| Compound | Space group | System | expt. | Method | Remark | Result |
|---|---|---|---|---|---|---|
| CuZr glass (atomic ratio Cu:Zr = 55:45) | - | - | - | r²SCAN | a learned potential made the glass | mass per unit volume 7.513 g/cc; average coordination number 12.067; mean bond length 2.869 angstrom; per-atom formation energy -0.057 eV/atom |
| Ag5In2Sn | I4/mmm | - | - | r²SCAN | - | Sn 5s orbital occupancy per atom 1.7; E$_F$-referenced center of mass of the occupied Sn 5s partial DOS -7.24 eV; Sn 5p orbital occupancy per atom 3.0; E$_F$-referenced center of mass of the occupied Sn 5p partial DOS -3.40 eV |
| chalcopyrite CuBS$_2$ | - | +0.75% (100) biaxial strain | unstrained CuBS2 (I-42d): band gap = 3.61 eV (powder, UV-Vis diffuse reflectance) | r2SCAN-L | - | theoretical smallest direct gap 1.963 eV |
| HgInPTe | No. 160 | -1.5% (10$\bar{1}$0) biaxial strain | - | PET-MAD-S 1.6 (machine-learned potential) | - | lowest zone-center optical phonon frequency (negative if imaginary) 28.24 cm-1 |
| PaS$_2$I | No. 59 | - | - | r2SCAN+rVV10 | - | electron mass parallel to the a-axis 2.2 m0; electron effective mass along the b axis 3.4 m0; electron effective mass along the c axis 36 m0 |
| ZnS | P3m1 | - | ZnS (phase not stated): electron mass = 0.28 m_e (300 K) | r²SCAN | - | CBM effective mass 0.20 m0 |
| RbMnBi | No. 129 | - | - | rev-vdW-DF2+SOC | - | net magnetic moment μ 0.00 Bohr magnetons per atom |
| Sc$_2$Pt$_2$CuZn | No. 72 | - | - | r²SCAN | - | Fermi-level density of states 0.51 per eV per atom |
| HfZr2Se3Te3 | P3m1 | - | - | rev-vdW-DF2 | - | near-Fermi-level density of states (DOS, window half-width ≈ 0.2 eV) 0.266 states/eV per atom |
| La$_2$CoPt$_3$Si$_4$ | No. 115 | - | - | r²SCAN | - | average Bader volume per La atom 19.9 Å³; average Bader volume per Co atom 14.4 Å³; average Bader volume per Pt atom 23.8 Å³; average Bader volume per Si atom 13.2 Å³ |
| YSiGe | P6/mmm | 1 + 1 superlattice | - | HSE06 | - | enthalpy of formation -0.51 eV/atom |
| AsBr₆KLi₂ | R-3 | - | - | HSE03 | - | theoretical smallest direct gap 3.891 eV |